Computed values

We ran r2SCAN on SrRuRhSb2 (space group I-4m2, No. 119) and found that its states at the Fermi level per eV per atom of its element (Sr 4d) is 0.38, its states at the Fermi level per eV per atom of its element (Ru 4d) is 0.60, its states at the Fermi level per eV per atom of its element (Rh 4d) is 0.35, its states at the Fermi level per eV per atom of its element (Sb 5s) is 0.049 and its states at the Fermi level per eV per atom of its element (Sb 5p) is 0.29.
When a crystalline VC gate electrode on ZrO2, with 4.5 interfacial O atoms per nm² is calculated with r2SCAN with HSE06 band edges (remark: a learned potential made the glass; doubtful), the hole barrier is 3.837 eV.
We ran HSEsol on double perovskite Cs2InSbCl6 and found that its theoretical band gap is 0.9 eV.
We ran r2SCAN on Ca2AgZn4Ge3 (space group P-4m2, No. 115) and found that its nearest neighbours (Zn–Ge) is 2.43 Å, its nearest neighbours (Ag–Zn) is 2.58 Å and its nearest neighbours (Ca–Ge) is 3.18 Å.
We ran r2SCAN+rVV10 on BaTiO3(100) (P4mm) (distorted by relaxation) deposited on WC(10-10) (P-6m2) (remark: this method missed its lab check) and found that its electronic permittivity of the film's bulk crystal along the normal is 5.81.
We ran r2SCAN on diffusion of the Pd_W-V_W complex in bcc W and found that its migration barrier (in all three dimensions) is 1.92 eV, its top of the highest hop in which the guest moves is 0.99 eV, its activation energy of diffusion is 4.94 eV, its vacancy formation energy is 3.67 eV and its solute-vacancy binding energy (positive if they attract) is 0.64 eV.
When Au(111) (Fm-3m) deposited on TiB2(10-11) (P6/mmm) is calculated with r2SCAN+rVV10, the work of separation is 2.73 J/m², the shortest distance across is 2.14 Å and the contact potential is 0.568 eV.
We ran r2SCAN on SrY3Fe (space group Pm-3m, No. 221) and found that its mean Bader basin volume (Sr) is 26.1 Å³, its mean Bader basin volume (Y) is 29.7 Å³ and its mean Bader basin volume (Fe) is 48.2 Å³.
We ran r2SCAN + SOC on valence-band holes in TiFeCoAl (space group F-43m, No. 216) (remark: The undoped crystal's own electrons and holes change the coefficient by 10 μV/K or more up to 10¹⁹ per cm³ at 600 K and up to 10²⁰ at 900 K, and the second set's often at heavier doping and lower temperature too. Those values hang on the gap, and on giving electrons and holes the same relaxation time. HSE06 gives these bands a gap of 1.43 eV) and found that its Seebeck coefficient at 900 K (doping 1e+18 per cm³) is 37 μV/K, its Seebeck coefficient at 900 K (doping 1e+19 per cm³) is 70 μV/K, its Seebeck coefficient at 900 K (doping 1e+20 per cm³) is 217 μV/K and its Seebeck coefficient at 900 K (doping 1e+21 per cm³) is 139 μV/K.
When GeI3Cl (space group Pmn21, No. 31) is calculated with r2SCAN+rVV10, the theoretical least direct gap with spin-orbit coupling is 2.07 eV.
We ran r2SCAN+rVV10 on Rb2PrCl5 (space group Pnma, No. 62) and found that its mean phonon frequency (Rb) is 78 cm-1, its mean phonon frequency (Pr) is 115 cm-1 and its mean phonon frequency (Cl) is 152 cm-1.
When the (010) surface of CrCo2 (space group Cmcm, No. 63) (6.4-Å-thick slab) is calculated with PBEsol, the theoretical band gap is 0.0 eV.
We ran r2SCAN on Ti6O2N (space group Pnnm, No. 58) (remark: metallic, and in good metals electrons carry most of the heat) and found that its bulk over shear modulus is 1.50, its longitudinal sound speed is 8.61 km/s, its transverse sound speed is 5.11 km/s, its mean sound speed is 5.66 km/s, its Debye temperature is 734 K and its minimum lattice thermal conductivity is 2.0 W/(m K).
When W3Se2S4 (space group P-6m2, No. 187) is calculated with r2SCAN+rVV10, the electron density of states mass is 1.8 m_e, the effective density of conduction states at 300 K is 6.3e+19 per cm³, the distance to the next conduction band is 0.00 eV, the hole mass is 0.84 m_e, the hole density of states mass is 1.1 m_e and the effective density of valence states at 300 K is 3e+19 per cm³.
When MgRuPd2 (space group P4/mmm, No. 123) is calculated with PET-OMat-S (machine-learned potential), the shear modulus (Hill average) is 47.73 GPa, the Young's modulus (Hill average) is 128.8 GPa, the elastic constant C11 is 175.5 GPa, the elastic constant C12 is 123.7 GPa, the elastic constant C13 is 125.9 GPa and the elastic constant C33 is 178.9 GPa.
We ran r2SCAN on BiInWO6 (space group P-31c, No. 163) and found that its elastic constant (C11) is 262 GPa, its elastic constant (C12) is 136 GPa, its elastic constant (C13) is 96.8 GPa, its elastic constant (C33) is 141 GPa, its elastic constant (C44) is 66.6 GPa and its elastic constant (C15) is 16.7 GPa.
When the (010) surface of BaMgSi (space group Pnma, No. 62) (7.1-Å-thick slab) is calculated with r2SCAN, the surface electron affinity is 2.6 eV.
When Y7C2Sb3 (space group Cmmm, No. 65) is calculated with r2SCAN, the nearest neighbours (Y–C) is 2.39 Å and the nearest neighbours (Y–Sb) is 3.24 Å.
We ran r2SCAN on Ir4Zn (space group I4/m) and found that its states at the Fermi level is 0.49 per eV per atom.
When C18H14F6N2 (space group P21/c, No. 14) is calculated with r2SCAN+rVV10, the electrons per atom (filled shells, C 2p) is 2.6, the band centre from the valence band top (filled shells, C 2p) is -5.01 eV, the electrons per atom (filled shells, H 1s) is 0.7, the band centre from the valence band top (filled shells, H 1s) is -5.30 eV, the electrons per atom (filled shells, N 2p) is 3.5 and the band centre from the valence band top (filled shells, N 2p) is -3.64 eV.
We ran HSE06 on ZrAuIn (space group P63mc, No. 186) and found that its theoretical band gap with spin-orbit coupling is 0.00 eV.
We ran r2SCAN on Mg3CdHg2Se2Te4 (space group P1) (remark: doubtful) and found that its hole mass (harmonic mean over directions) is 0.599 m_e.
We ran SevenNet-0 (machine-learned potential) on Mg2V2O7 (space group C2/m, No. 12) and found that its lowest optical phonon at the zone centre (negative if imaginary) is 64.73 cm⁻¹.
We ran MS-B86bl on CsScSeTe (space group R3m, No. 160) and found that its energy of formation is -1.4 eV per atom.
We ran r2SCAN+rVV10 on amorphous 50Nb2O5–13.9La2O3–19.7TiO2–16.4SiO2 (mol%) (remark: a learned potential made the glass) and found that its density is 4.60 g/cm³.
We ran r2SCAN+rVV10 on GaSe(0001) (P-6m2) deposited on ZnSiAs2(110) (I-42d) and found that its work of separation is 0.21 J/m², its shortest distance across is 3.56 Å and its interface dipole is -0.05 eV.
We ran r2SCAN on the (101) surface of Rh2CoSb (space group I4/mmm, No. 139) (a half layer of Sb termination above Rh) and found that its outer atoms move out from slab middle (Sb) is -0.02 Å.
When Ca3Ni4Sn4 (space group I-43m) is calculated with r2SCAN, the shear modulus is 27 GPa and the Young's modulus is 74 GPa.
When Ba2Au3Sn (space group Pmm2, No. 25) is calculated with r2SCAN, the reflectance (450 nm) is 47 %, the reflectance (550 nm) is 39 %, the reflectance (633 nm) is 45 % and the reflectance (650 nm) is 46 %.
When the (20-23) surface of hcp Sc is calculated with r2SCAN, the work function is 3.1 eV. Measurements on Sc (P63/mmc) find a work function of 3.5 eV.
We ran r2SCAN on Se2S (space group P21/c, No. 14) and found that its theoretical band gap is 1.6 eV.
We ran HSE06 + SOC on valence-band holes in rutile-type ZnF2 and found that its highest power factor over relaxation time (300 K) is 72 ×10¹⁰ W/(m K² s), its highest power factor over relaxation time (600 K) is 100 ×10¹⁰ W/(m K² s) and its highest power factor over relaxation time (900 K) is 120 ×10¹⁰ W/(m K² s).